Calculated properties

At the PET-OMat-S (machine-learned potential) level, AuPdSb (gold palladium antimonide) [F$\bar{4}$3m] (remark: without LO-TO splitting) shows a highest zone-center phonon frequency of 143 cm-1. According to DFT-r2SCAN, the Cr-Ni compound CrNi$_4$ [I4/m] (constrained to the WNi$_4$ lattice) (remark: without LO-TO splitting) has a highest zone-center phonon frequency of 244 cm-1. At the DFT-PBEsol level, Ba2PI [R-3m] (remark: without LO-TO splitting) shows a highest zone-center phonon frequency of 206 cm-1. At the DFT-r2SCAN level, ordered GeS$_{0.25}$Se$_{0.75}$ [R$\bar{3}$m] (remark: without LO-TO splitting) shows a highest zone-center phonon frequency of 226 cm-1. According to DFT-r2SCAN, natroxalate (Na$_2$C$_2$O$_4$) (remark: without LO-TO splitting) has a highest zone-center phonon frequency of 1657 cm-1. In the lab, Na2C2O4 (P21/c) shows a highest zone-centre phonon of 1643 cm⁻¹ (Raman microprobe). At the r2SCAN+rVV10 level, Ba(OH)$_2$·3H$_2$O [Pnma] (remark: without LO-TO splitting) shows a highest zone-center phonon frequency of 3687 cm-1. At the DFT-PBEsol level, Cs$_5$AgCl$_4$ (cesium silver chloride) [I4/mmm] (constrained to the Cs$_5$AgBr$_4$ lattice) (remark: without LO-TO splitting) shows a highest zone-center phonon frequency of 122 cm-1. According to r2SCAN+U, GeVO$_4$ [I$\bar{4}$] (remark: without LO-TO splitting) has a highest zone-center phonon frequency of 918 cm-1.